Computed values

NaNiMnSe3 (P21/m)
functional: r2SCAN
volume per atom: 21 Å³ per atom

Sr2Pt4Sn3Sb (P-4m2)
functional: r2SCAN
volume per atom: 23 Å³ per atom

Sr8RhAgAu2 (P2/m, #10)
functional: r2SCAN
volume per atom: 41 Å³ per atom

Cs3RbAu2P2 (Pm)
functional: r2SCAN+rVV10
volume per atom: 33 Å³ per atom

C40 TaSi2 (P6_422, #181)
functional: r2SCAN
volume per atom: 14 Å³ per atom
experimental value: volume 14.47 Å³/atom (diffraction)

HfPt2S2Se4 (P3m1), -0.8% biaxial strain in the (0001) plane
functional: HSE06+D3
volume per atom: 22 Å³ per atom

Ge2H4O2SSe (Pc)
functional: rVV10
volume per atom: 15 Å³ per atom

Zr3GaN (Cmcm)
functional: r2SCAN
volume per atom: 17 Å³ per atom

Ca4Se3 (R-3m, #166)
functional: r2SCAN+rVV10
volume per atom: 29 Å³ per atom

AgAuS2 (C2/m), +2% uniaxial strain along [100]
functional: rVV10
volume per atom: 22 Å³ per atom

CsIr2P2 (I4/mmm, #139)
functional: r2SCAN
volume per atom: 23 Å³ per atom

MoFe3Si2 (P4/mmm), +1.6% uniaxial strain along [001]
functional: LDA
volume per atom: 11 Å³ per atom